First-principles data

Formula & Space group & Case & Method & Remark & Result & lab value \\
\hline
tungstenite (tungsten disulfide) & P63/mmc & - & PET-OMAD-S+D3(BJ) (machine-learned potential) & - & average lattice thermal conductivity at 300 K 129.7 W/mK; lattice thermal conductivity perpendicular to the c axis at 300 K 190.7 W/mK; κph ∥ c at 300 K 7.825 W/mK; average κL at 300 K (isotopically pure) 172.7 W/mK & thermal conductivity 53 W/(m K) (bilayer), thermal conductivity 124 W/(m K) (in the basal plane, 295 K), thermal conductivity 2.9 W/(m K) (along c, 295 K, frequency-domain thermoreflectance) \\
BN & F-43m & - & PET-OMAD-S (machine-learned potential) & - & average lattice thermal conductivity at 300 K 814.5 W/mK; average κL at 300 K (isotopically pure) 1548 W/mK & thermal conductivity 7.6 W/(cm K) (zincblende, 298 K) \\
Mg5ZnO6 & P-3m1 & +0.75% biaxial strain in the (0001) plane & PET-OMat-S (machine-learned potential) & - & average lattice thermal conductivity at 300 K 10.07 W/mK; lattice thermal conductivity perpendicular to the c axis at 300 K 11.76 W/mK; κph ∥ c at 300 K 6.687 W/mK; average κL at 300 K (isotopically pure) 10.43 W/mK & - \\
cubic strontium chloride & - & - & r2SCAN & - & average lattice thermal conductivity at 300 K 2.910 W/mK; average κL at 300 K (isotopically pure) 2.933 W/mK & thermal conductivity 2.3 W/(m K) (300 K) \\
Zn2SSe & Pmn21 & - & PET-OMat-S (machine-learned potential) & - & average lattice thermal conductivity at 300 K 13.54 W/mK; average κL at 300 K (isotopically pure) 14.11 W/mK & - \\
GeSiC2 & P-4m2 & at a pressure of 4 GPa & PET-OMAD-S (machine-learned potential) & - & average lattice thermal conductivity at 300 K 225.3 W/mK; lattice thermal conductivity perpendicular to the c axis at 300 K 239.6 W/mK; κph ∥ c at 300 K 196.7 W/mK; average κL at 300 K (isotopically pure) 383.7 W/mK & - \\
t-zirconia & - & ε_biax = -1% in the (100) plane & PET-MAD-S 1.6 (machine-learned potential) & - & average lattice thermal conductivity at 300 K 5.710 W/mK; lattice thermal conductivity perpendicular to the c axis at 300 K 6.285 W/mK; κph ∥ c at 300 K 4.559 W/mK; average κL at 300 K (isotopically pure) 5.731 W/mK & unstrained ZrO2 (P42/nmc): thermal conductivity 2.3 W/(m K) (TZP ceramic); unstrained ZrO2 (tetragonal, P42/nmc): thermal conductivity 3 W/(m K) (ceramic, yttria-stabilised (Y-TZP)), thermal conductivity 2.5 W/(m K) (ceramic, 293 K, Y2O3-stabilised (Y-TZP)) \\
zincblende mercury telluride & - & - & PBEsol & doubtful: two programs disagree under PBEsol & average lattice thermal conductivity at 300 K 2.220 W/mK; average κL at 300 K (isotopically pure) 2.230 W/mK & thermal conductivity 2.14 W/(m K) (300 K, less the electrons' part, lattice conductivity quoted from Whitsett and Nelson) \\
HgSnAsSb & I212121 & - & r2SCAN & doubtful; metallic, and in good metals electrons carry most of the heat; the lattice part leaves out scattering by electrons, so may be too high & average lattice thermal conductivity at 300 K 0.578 W/mK; average κL at 300 K (isotopically pure) 0.579 W/mK & - \\
AlB2N3 & P63mc & ε_biax = -1.5% in the (0001) plane & PET-OMat-S (machine-learned potential) & - & average lattice thermal conductivity at 300 K 118.5 W/mK; lattice thermal conductivity perpendicular to the c axis at 300 K 135.0 W/mK; κph ∥ c at 300 K 85.36 W/mK; average κL at 300 K (isotopically pure) 126.7 W/mK & - \\
Al6As5Sb & P-4m2 & at 1 GPa & PET-OMAD-S (machine-learned potential) & - & average lattice thermal conductivity at 300 K 33.44 W/mK; lattice thermal conductivity perpendicular to the c axis at 300 K 37.44 W/mK; κph ∥ c at 300 K 25.43 W/mK; average κL at 300 K (isotopically pure) 33.66 W/mK & - \\
smithsonite (ZnCO3) & R-3c & at 3 GPa & PET-MAD-S 1.6 (machine-learned potential) & - & average lattice thermal conductivity at 300 K 6.269 W/mK; lattice thermal conductivity perpendicular to the c axis at 300 K 6.028 W/mK; κph ∥ c at 300 K 6.752 W/mK; average κL at 300 K (isotopically pure) 6.376 W/mK & ZnCO3 (R-3c): thermal conductivity 3.31 W/(m K) (polycrystal, 99% dense, 308 K, measured on a machined disk) \\
Al2PSb & R3m & - & PET-OMAD-S (machine-learned potential) & - & average lattice thermal conductivity at 300 K 27.92 W/mK; lattice thermal conductivity perpendicular to the c axis at 300 K 30.16 W/mK; κph ∥ c at 300 K 23.45 W/mK; average κL at 300 K (isotopically pure) 28.35 W/mK & - \\
Ga4As3P & P-43m & - & PBEsol & - & average lattice thermal conductivity at 300 K 32.95 W/mK; average κL at 300 K (isotopically pure) 33.48 W/mK & - \\